Computed values

formula; space group; system; theory; remark; result; experiment
Cs1 Cu1 K2 Si4; Ama2; -; r²SCAN; -; "calculated density 2.52 g/cm3; energy relative to competing phases 30 meV per atom; E_coh 3.22 eV/atom"; -
Ba3SrS4; Pm-3m; -; GGA-PBEsol; -; "Voigt–Reuss–Hill shear modulus 27.55 GPa; E_VRH 69.36 GPa; highest zone-center phonon frequency of the computed cell 191.1 cm⁻¹; ΔH_mix relative to BaS (Fm3̄m) and SrS (Fm3̄m) 24.29 meV per atom; Poisson's ratio (Voigt–Reuss–Hill average) 0.259; polycrystalline longitudinal elastic wave velocity vl 4.468 km s⁻¹"; -
Au2 Cl4 Zn1; P4₂/nnm; -; HSE06, on the structure from r2SCAN+rVV10, of the electrons alone, at long wavelengths; -; "HSE06 birefringence 0.249; index of refraction calculated with HSE06 1.912"; -
Sc1 Tc1; Pm3̄m; -; r²SCAN; -; formation enthalpy -0.02 eV/atom; -
AgReO₄ (silver(I) perrhenate); I4₁/a; -; evGW0 from PBE; -; lowest direct quasiparticle bandgap at the evGW₀ level 4.58 eV; -
Ag3MoO3F3; R3; -; r²SCAN; -; "calculated density 6.28 g/cm3; energy relative to competing phases -28 meV per atom; E_coh 4.12 eV/atom"; -
MgIn₂Se₄ (magnesium indium selenide); Imma; -; r2SCAN+rVV10; -; "calculated density 5.31 g/cm3; energy relative to competing phases 10 meV per atom; E_coh 3.47 eV/atom"; -
PdIBr; I41; -; r2SCAN+rVV10; -; "m*e along the lightest axis 0.76 m₀; largest principal value of the conduction-band effective mass tensor 1.39 m₀; electron density-of-states effective mass 2.72 m₀; interband spacing to the next-higher band at the electron band edge 0.90 eV; minimum interband spacing to the next-higher band over near-edge electron states 0.45 eV; minimum eigenvalue of the hole effective-mass tensor 2.27 m₀"; -
inverse perovskite Ba3PbO; Pm-3m; -; GGA-PBEsol; -; B0 40 GPa; -
Li2 Sb1; Pmmn; wavelength: 555, thickness: 10; GGA-PBEsol; -; "CIE 1976 colour parameter b* -3; C* (CIE L*C*h) 9; solar absorption efficiency of a flat surface 53 %; photon-energy span of the hyperbolic band 1.74 eV; reflectivity difference ΔR between polarisations at λ = 555 nm 15 points"; -
NaBF₄ (sodium borofluoride); Pnma; -; r²SCAN; without LO-TO splitting; highest phonon wavenumber at q = 0 (without LO–TO splitting) 1160 cm⁻¹; -
H2 Mg6 O7; R3̄m; -; r2SCAN+rVV10; -; formation enthalpy -2.64 eV/atom; -
K1 Nb1 O4 Sr1; P1̄; -; r²SCAN; -; "calculated density 3.84 g/cm3; energy relative to competing phases 25 meV per atom; E_coh 5.80 eV/atom"; -
Nb1 S2 Sc1; P6₃/mmc; without spin polarization; r²SCAN; -; cell volume per atom 16.8 Å3/atom; -
Bi1 Sb1 Se3; R3m; ultrathin sheet, 1-layer; PBE+D3(BJ); -; energy of cleavage 0.41 J/m^2; -
zincblende cadmium monosulfide; -; -; GGA-PBE; -; harmonic mean of the directional hole effective masses 0.288 m₀; CdS (wurtzite, zincblende): hole mass = 0.8 m_e (300 K)
SnBrF; Pnma; -; HSE06; -; theoretical minimum direct energy gap 3.75 eV; -
TaNiIn2; I4/mmm; -; GGA-PBE; -; theoretical energy gap 0.00 eV; -
Sr3Co2O6; C2/m; -; r2SCAN+U; -; "calculated density 5.29 g/cm3; energy relative to competing phases 26 meV per atom"; -
cubic boron monoarsenide; -; -; LDA; -; theoretical min. direct gap 3.388 eV; smallest direct gap = 4.12 eV (zinc blende, 300 K, spectroscopic ellipsometry)
Cl5 Cs1 Sr2; I4/mcm; -; r2SCAN+rVV10; -; "calculated density 3.41 g/cm3; energy relative to competing phases 26 meV per atom; E_coh 4.18 eV/atom"; -
Au1 I4 K2; P4/mmm; -; r2SCAN+rVV10; -; formation enthalpy -0.95 eV/atom; -
Ni1 Sn1 Te1; Pmn2₁; -; r²SCAN; -; magnetic moment 0.00 μ_B/atom; -
O8 P2 Sr1 Ti1; C2/c; -; r2SCAN with independent particles and HSE06's gap, at 589 nm; -; "birefringence Δn at 589 nm for a photon energy below the direct gap 0.079; refractive index at 589 nm (for photon energies below the direct gap) 1.82"; -
Tl₃VO₄ (thallium(I) orthovanadate); I4̄3m; -; r2SCAN+rVV10; -; formation enthalpy -1.61 eV/atom; -
ScInAlN3; P3m1; +1.5% uniaxial strain along [11-20], other dimensions held; HSE06; -; theoretical min. direct gap 2.887 eV; -
H2 Ni1 O3 Sr3; P4/mmm; -; r²SCAN; -; theoretical minimum direct energy gap 1.48 eV; -
Co2 Fe2 Ni1 Pd1; P3m1; (2,2) superlattice; GGA-PBEsol; -; theoretical energy gap 0.00 eV; -
Ga2 In2 Se3 Te1; Pm; ultrathin sheet, 2-layer; PBE+D3(BJ); -; energy of cleavage 0.31 J/m^2; -
Al2 Ni3 U1; P6/mmm; -; r²SCAN; -; formation enthalpy -0.43 eV/atom; -
La1 Lu1 O4 Sr1; Pmc2₁; -; HSE06; -; theoretical energy gap 4.62 eV; -
Cs4Cu4S5; Cmmm; -; r²SCAN; -; "calculated density 4.49 g/cm3; E_coh 3.35 eV/atom; Fermi-level density of states 0.59 per eV per atom"; -